Simulation summary

At the hybrid DFT (HSE06) level, YAgTeSe in P21 shows a computed VBM–CBM gap of 1.44 eV. At the r2SCAN+rVV10 level, Br$_5$K$_2$Rh in Cmcm, orthorhombic shows a ΔH$_f$ of -1.23 eV atom⁻¹. According to r2SCAN+rVV10 with HSE06 band edges, a neodymium vacancy defect in KNdS$_2$ in R-3m, rhombohedral (in the growth that favours it most) (remark: further charges may be stable) has a charge-state -3 formation energy (E$_F$ at the VB maximum) of 7.44 eV. At the r2SCAN+U shifted to the HSE06 gap level, monoclinic lithium manganese sulfate shows a RI at 589 nm (58° from the c axis) of 1.58, a 589 nm refractive index along an indicatrix axis inclined at 26° to a of 1.59 and an index of refraction along b at a wavelength of 589 nm of 1.59. At the DFT (r2SCAN) level, Au$_6$Ga$_4$Sr in P-6m2, hexagonal shows a ΔH$_f$ of -0.38 eV atom⁻¹. According to r2SCAN+U, the (100) surface of perovskite O$_3$VY in Pnma, orthorhombic (outermost layer 2 O, subsurface Y, from the bulk band edges) has a VBM depth below vacuum of 4.19 eV. According to r2SCAN shifted to the HSE06 gap, Y3WO6(BO3) in P63 has a n(0) of 2.00, an optical permittivity ε$_{opt}$ of 4.01, an index of refraction n for 589 nm light of 2.04, an optical anisotropy Δn in the long-wavelength limit of 0.038, a birefringence at a wavelength of 589 nm of 0.044 and an Abbe no. of 36. According to r2SCAN+rVV10, Br$_6$RbSmTl$_2$ in R3, rhombohedral has a nearest-neighbour bond length d(Sm–Br) of 2.84 angstrom, a nearest-neighbour bond length d(Tl–Br) of 3.25 angstrom and a nearest-neighbour bond length d(Rb–Br) of 3.29 angstrom. As measured, NiCO3 (R-3c) has a Néel temperature of 25 K. At the r2SCAN+U level, nickel carbonate in Pnma, orthorhombic shows a T$_N$ of 40 K, a MFA critical temperature T$_c$ of 72 K, a Curie–Weiss temperature of -67 K, a bandwidth of the spin-wave dispersion of 19 meV, a maximum magnon propagation speed of 10 km s⁻¹ and a slowest magnon speed of 3.2 km s⁻¹. According to DFT (r2SCAN), Al$_2$CoZr$_6$ in P-62m, hexagonal has a logarithmic derivative of the magnetic moment with respect to volume of 4.93 and a K of 109 GPa. According to DFT (r2SCAN), Pt$_3$Pu$_5$ in P6$_3$/mcm, hexagonal has an optical dielectric constant (real part, 633 nm) of -2.2 and an imaginary dielectric function ε$_2$(633 nm) of 26. According to r2SCAN+U, MnO2 in Fd-3m has an electron DOS mass m$_{de}$ of 1.1 m_0, an effective density of states at the conduction band edge at room temperature of 3e+19 cm^-3, a ΔE to next CB (same spin) of 0.00 eV, a separation between E$_c$↑ and E$_c$↓ of 0.11 eV, an effective mass of a hole (m*$_h$) of 5.9 m_0 and a hole density-of-states effective mass of 18 m_0. At the DFT (r2SCAN) level, Ca2Ru2O7 in Fd-3m shows an elastic shear modulus of 95.1 GPa, a modulus of elasticity in tension of 240 GPa, a Poisson coefficient of 0.26, a density ρ of 4.94 g/cc, a K of 168 GPa and a universal anisotropic index of 0.09. According to HSE06 + SOC, mobile holes (h⁺) in BiGaO$_6$Te in P312, trigonal has a maximum power factor divided by relaxation time at room temperature of 6.2 ×10¹⁰ W/(m K² s), a maximum power factor divided by relaxation time at 600 K of 24 ×10¹⁰ W/(m K² s) and a maximum power factor divided by relaxation time at 900 K of 49 ×10¹⁰ W/(m K² s). According to hybrid DFT (HSE06), HfLa$_6$Sc$_2$ in Immm, orthorhombic (remark: doubtful: it includes the strain energy of another functional's geometry) has a ΔE$_{mix}$ vs. Immm La$_2$Sc and Immm La$_2$Hf of -2.863 meV per atom. According to DFT (r2SCAN), Ba$_2$MgSn$_6$ in P-3m1, trigonal has an optical dielectric constant (real part, 633 nm) of -0.86 and an imaginary dielectric function ε$_2$(633 nm) of 21. At the r2SCAN+rVV10 level, AgCdCl$_5$Hg in C2/c, monoclinic shows a number of 4d electrons per silver atom in filled states of 9.9, a silver 4d band centre (filled states only, valence band top at zero) of -1.68 eV, a number of 5d electrons per mercury atom in filled states of 9.9, a mercury 5d band centre (filled states only, valence band top at zero) of -5.92 eV, a number of 4d electrons per cadmium atom in filled states of 10 and a cadmium 4d band centre (filled states only, valence band top at zero) of -7.36 eV. According to DFT (r2SCAN), Ir$_5$Ta$_4$Zn in P4/mmm, tetragonal has an electric field gradient (EFG) V$_{zz}$ at zinc nuclei of 0.09 ×10²¹ V/m², an electric field gradient asymmetry η at the zinc nucleus of 0.00, a Zn quadrupolar coupling magnitude of 0.251 MHz and a highest-frequency Zn NQR line of 0.075 MHz. According to PET-OMat-S (machine-learned potential), a tungsten atom occupying a molybdenum lattice site (next to 4 Mo, 1 Ta and 3 Ti) in Mo$_8$TaTi$_3$ in Immm, orthorhombic (1 in 24) has a substitutional energy of 0.12 eV. At the r2SCAN+U level, CrF$_5$Mg in C2/c, monoclinic shows a hole effective mass at 2° from the a* axis of 5.2 m_0, a hole effective mass along b of 6.9 m_0 and an effective hole mass along a direction tilted 2° from the c axis of 13 m_0. According to r2SCAN+U, Co$_3$F$_8$Ni in P1, triclinic has a mean on-site interatomic force constant (IFC) for Ni of 225 N/m, a mean on-site interatomic force constant (IFC) for Co of 197 N/m and a mean on-site interatomic force constant (IFC) for F of 114 N/m. According to r2SCAN+U, Ba2FeTaO6 in Fm-3m has a net magnetization of 0.00 Bohr magnetons per atom. According to a hybrid's calculation of manganese's light (HSE06 ΔSCF on r2SCAN+U's structure, scaled to measurement), CaF$_6$Zn$_2$ in Pbcn, orthorhombic (ion: Mn2+) has a Mn²⁺ emission energy of 2.141 eV. At the DFT (r2SCAN) level, Hf$_6$SiSn$_2$ in P-62m, hexagonal shows a worst-axis resistivity scaling figure of merit ρ$_0$ × λ of 71.5 ×10⁻¹⁶ Ω m². At the r2SCAN+SOC level, ScCo2Zr in Fm-3m shows a density of electronic states g(E) within roughly 0.2 eV on either side of the Fermi level of 0.394 states/eV per atom, a maximum local spin moment of 1.189 Bohr magnetons and a magnitude of the largest atomic orbital magnetic moment of 0.039 Bohr magnetons. At the DFT (r2SCAN) level, Hg$_3$MgTe$_5$Zn in R3m, rhombohedral shows a lowest q = 0 optical phonon frequency ν$_{opt}$ (minus sign if imaginary) of 16.76 1/cm. According to derived from AMSET without the carriers' screening of phonons (r2SCAN's bands fitted to HSE06's, with spin-orbit coupling), and from the phonons' Boltzmann equation (r2SCAN), Na2 O7 Te1 U1 in Ama2 has a peak n-type ZT at 900 K with the lattice thermal conductivity scaled from 300 K of 0.0239. According to evGW@r2SCAN, Hf$_2$S$_8$SnZr in P1, triclinic (at 0.5 GPa) has a computed smallest direct gap of 1.949 eV. According to r2SCAN+rVV10, an orthorhombic yttrium orthoaluminate (001)/face-centered cubic rhodium (110) junction (remark: this method missed its lab check) has an out-of-plane static dielectric constant of the film of 17.4. According to PBEsol+SOC, B$_2$Fe$_2$Pt in P4/mbm, tetragonal has a net magnetization of 0.76 Bohr magnetons per atom. At the r2SCAN+rVV10 level, CeIn$_3$Te$_6$Y$_2$ in C2/m, monoclinic shows a ΔH$_f$ of -1.14 eV atom⁻¹. According to DFT (r2SCAN), Ga$_3$K in I-4m2, tetragonal (at 600 K) has a lattice thermal conductivity along the a axis of 0.73 W m-1 K-1, a κ$_{lat}$ (b axis) of 0.73 W m-1 K-1 and a κ$_L$ along c of 0.78 W m-1 K-1.